First-principles data

Compound	Symmetry	System	Theory	Remark	Result	experiment
NiAs-type AlP	P63/mmc	-	PBEsol	doubtful	density of electronic states g(E) within roughly 0.4 eV on either side of the Fermi level 0.210 states/eV per atom	-
orthorhombic Rh3Co2Ru2Ti	Pmm2	-	MS0	-	density of electronic states g(E) within roughly 0.4 eV on either side of the Fermi level 0.906 states/eV per atom; spin polarization around the Fermi energy -2.20 %; max. atomic spin moment ms 1.873 μ_B	-
orthorhombic WMo2VTe8	Pmm2	-	r2SCAN	-	density of electronic states g(E) within roughly 0.4 eV on either side of the Fermi level 0.322 states/eV per atom; spin polarization around the Fermi energy -16.70 %; max. atomic spin moment ms 1.246 μ_B	-
θ-MnN	I4/mmm	+3% uniaxial strain along [110], other dimensions held	r2SCAN	-	density of electronic states g(E) within roughly 0.4 eV on either side of the Fermi level 0.297 states/eV per atom; Γ-point frequency of the computational cell's topmost phonon branch 554.5 cm⁻¹; max. atomic spin moment ms 3.505 μ_B; E_strain 7.059 meV/atom; uniaxial stress (tension positive) 7.942 GPa	unstrained MnN (theta-MnN, tetragonally distorted NaCl type, I4/mmm): ordered moment 3.3 μB (for Mn, 300 K, neutron powder diffraction)
cubic Pd4Mg3Al	Im-3m	-	AM05	-	density of electronic states g(E) within roughly 0.4 eV on either side of the Fermi level 0.392 states/eV per atom	-
tetragonal CoPt2Ni9	P4/mmm	+1.6% strain along the [100] axis, no transverse cell relaxation	r2SCAN	-	density of electronic states g(E) within roughly 0.4 eV on either side of the Fermi level 1.111 states/eV per atom; spin polarization around the Fermi energy -72.09 %; max. atomic spin moment ms 2.061 μ_B; E_strain 2.428 meV/atom; uniaxial stress (tension positive) 4.664 GPa	-
monoclinic TiRh2	P2/m	-	HISS	-	density of electronic states g(E) within roughly 0.4 eV on either side of the Fermi level 0.426 states/eV per atom	-
monoclinic Ta2NbCN2	Cm	-	HISS	-	density of electronic states g(E) within roughly 0.4 eV on either side of the Fermi level 0.342 states/eV per atom; energy relative to the composition-weighted average of Ta2NbN3 and Ta2NbC3 in their Amm2 forms -10.90 meV/atom	-
monoclinic EuAg4In8	C2/m	-	HSE06	-	density of electronic states g(E) within roughly 0.4 eV on either side of the Fermi level 0.306 states/eV per atom; spin polarization around the Fermi energy 0.48 %; max. atomic spin moment ms 7.030 μ_B	-
monoclinic TaSnS4	P2_1/m	point defect Nb_Ta, 1/4 substitution	HSE06+D3(BJ)	-	density of electronic states g(E) within roughly 0.4 eV on either side of the Fermi level 0.119 states/eV per atom	-
tetragonal Sr2Zn4GeSi3	P-4m2	-	BEEF-vdW	-	density of electronic states g(E) within roughly 0.4 eV on either side of the Fermi level 0.221 states/eV per atom	-
tetragonal UPdSb2	P4/nmm	-	HSE06	doubtful: the cells may be in different spin or electronic states, so their differences needn't come from the stated change	density of electronic states g(E) within roughly 0.4 eV on either side of the Fermi level 0.436 states/eV per atom; max. atomic spin moment ms 2.016 μ_B	-
monoclinic HfZr5C6	C2/m	-	r2SCAN	-	density of electronic states g(E) within roughly 0.4 eV on either side of the Fermi level 0.136 states/eV per atom	-
tetragonal UPt2In	I4/mmm	biaxially strained by +1% in the (001) plane	HSE06	-	density of electronic states g(E) within roughly 0.4 eV on either side of the Fermi level 0.525 states/eV per atom; max. atomic spin moment ms 1.934 μ_B	-
orthorhombic Sr2La2CoRh	Amm2	1:1 superlattice	r2SCAN	-	density of electronic states g(E) within roughly 0.4 eV on either side of the Fermi level 0.954 states/eV per atom	-
monoclinic Mg2Y3Au3In	Cm	-	r2SCAN+SOC	-	density of electronic states g(E) within roughly 0.4 eV on either side of the Fermi level 0.606 states/eV per atom	-
tetragonal MoCoPt6	P4/mmm	-	LDA (VWN)	not the ground state	density of electronic states g(E) within roughly 0.4 eV on either side of the Fermi level 1.261 states/eV per atom; max. atomic spin moment ms 1.878 μ_B	-
orthorhombic Pd2CuSn	Fmmm	-	LAK	-	density of electronic states g(E) within roughly 0.4 eV on either side of the Fermi level 0.369 states/eV per atom	-
tetragonal Pd5CuAs	P4/mmm	-	r2SCAN	-	density of electronic states g(E) within roughly 0.4 eV on either side of the Fermi level 0.561 states/eV per atom	-
tetragonal CaLa2Zn3	P4/mmm	point defect Ag_Zn (next to 4 Ca and 4 La), 1/12 substitution	PBEsol	-	density of electronic states g(E) within roughly 0.4 eV on either side of the Fermi level 0.810 states/eV per atom	-
trigonal ordered PtSe1.5Te0.5	P3m1	point defect Te_Pt^× (site 4 of 4), supercell of 36 atoms	HSE06+D3(BJ)	doubtful: the average over energy may be far from the value at the Fermi level itself, and can even change the other way	density of electronic states g(E) within roughly 0.4 eV on either side of the Fermi level 0.219 states/eV per atom	-
tetragonal PtPd4Ni4	I4/mmm	point defect Vac_Ni^×, supercell of 27 atoms	r2SCAN	-	density of electronic states g(E) within roughly 0.4 eV on either side of the Fermi level 0.981 states/eV per atom; spin polarization around the Fermi energy -65.68 %; net spin magnetic moment per cell 15.77 μ_B; max. atomic spin moment ms 1.116 μ_B	-
In2B5N6P	R3m	on the lattice of Ga2B5N6P	rev-vdW-DF2	-	density of electronic states g(E) within roughly 0.4 eV on either side of the Fermi level 0.152 states/eV per atom	-
orthorhombic HfPdAu2	Pmmn	point defect Vac_Au^×, supercell of 32 atoms	optPBE-vdW	-	density of electronic states g(E) within roughly 0.4 eV on either side of the Fermi level 0.443 states/eV per atom	-
cubic TiPd7	Fm-3m	point defect Ti_Pd^× (next to 10 Pd and 2 Ti), supercell of 32 atoms	PBEsol	-	density of electronic states g(E) within roughly 0.4 eV on either side of the Fermi level 0.885 states/eV per atom	-
cubic Sr2NiTaO6	Fm-3m	ferromagnetic	optB88-vdW	-	density of electronic states g(E) within roughly 0.4 eV on either side of the Fermi level 0.180 states/eV per atom; spin polarization around the Fermi energy 75.17 %; max. atomic spin moment ms 0.841 μ_B	-
Ta2Si	I4/mcm	Pb substituting for Si, 1 in 8	HSE06	-	density of electronic states g(E) within roughly 0.4 eV on either side of the Fermi level 0.447 states/eV per atom	-
hexagonal ErTi3N4	P6_3/mmc	-	PBEsol	-	density of electronic states g(E) within roughly 0.4 eV on either side of the Fermi level 0.933 states/eV per atom; spin polarization around the Fermi energy -63.16 %; max. atomic spin moment ms 2.536 μ_B	-
orthorhombic Nb5V3Pd	Imm2	-	r2SCAN	-	density of electronic states g(E) within roughly 0.4 eV on either side of the Fermi level 0.997 states/eV per atom; energy relative to the composition-weighted average of Nb8Pd and V8Pd in their I4/mmm forms 40.48 meV/atom	-
monoclinic Ba6RuPtPd8Au8	P2	-	r2SCAN+rVV10	-	density of electronic states g(E) within roughly 0.4 eV on either side of the Fermi level 0.387 states/eV per atom; energy relative to the composition-weighted average of Ba3PtPd4Au4 and Ba3RuPd4Au4 in their P2 forms -6.273 meV/atom	-
Ti2Zn3Al3	Pmmm	-	OFR2	doubtful: the average over energy may be far from the value at the Fermi level itself, and can even change the other way	density of electronic states g(E) within roughly 0.4 eV on either side of the Fermi level 0.353 states/eV per atom	-
triclinic Au5GaSn4	P1	-	r2SCAN-L	-	density of electronic states g(E) within roughly 0.4 eV on either side of the Fermi level 0.405 states/eV per atom	-